| Formula | Symmetry | Theory | Volume [Å³ per atom] | experiment |
|---|---|---|---|---|
| Zr₄RuPd | P4/mmm, No. 123 | PBEsol | 18.9 | - |
| TlSbF₆ (thallium hexafluoroantimonate) | C2/m, No. 12 | PBEsol | 19.4 | - |
| YMoB₄ | Pbam, No. 55 | r2SCAN | 10.6 | volume 10.51 Å³/atom (diffraction) |
| HfCuGa | P6₃mc, No. 186 | r2SCAN | 16.1 | - |